{"formula": "GeSi5 (11-20)", "sg": "No. 156", "case": "5.9 Å thick hydrogen-passivated film", "xc": "PBE0@PBE", "calculated smallest direct gap [eV]": 2.816}
{"formula": "AsCd2I", "case": "ultrathin sheet", "xc": "PBE+D3(BJ)", "calculated smallest direct gap [eV]": 0.318}
{"formula": "rock salt AgCl", "xc": "GGA-PBEsol", "calculated smallest direct gap [eV]": 3.058, "experiment": "smallest direct gap 5.1 eV (roughly, at an unstated temperature, from the absorption edge)"}
{"formula": "β-cristobalite O2Si", "sg": "No. 122", "case": "+2.25% biaxial strain parallel to (001)", "xc": "HSE06@PBE", "calculated smallest direct gap [eV]": 7.582, "experiment": "unstrained O2Si (P42/mnm): optical gap 8.75 eV (single crystal, 290 K, optical absorption threshold)"}
{"formula": "In2GaP3", "sg": "I-4m2", "case": "-1% biaxial strain in the (001) plane", "xc": "GW (G₀W₀@PBE)", "calculated smallest direct gap [eV]": 1.535}
{"formula": "CuAu-ordered GaAlN2", "sg": "P-4m2", "case": "-3% uniaxial strain along [001]", "xc": "GGA-PBE", "calculated smallest direct gap [eV]": 2.763}
{"formula": "TeZn", "case": "+1% biaxial strain parallel to (111)", "xc": "HSE06@PBE", "calculated smallest direct gap [eV]": 2.059, "experiment": "unstrained TeZn (sphalerite, F-43m): band gap 2.25 eV (at Γ)"}
{"formula": "wurtzite MgO", "sg": "No. 186", "case": "constrained to the ZnO lattice", "xc": "HSE06 hybrid DFT", "calculated smallest direct gap [eV]": 5.310, "experiment": "unstrained MgO (rock salt, Fm-3m): band gap 7.7 eV"}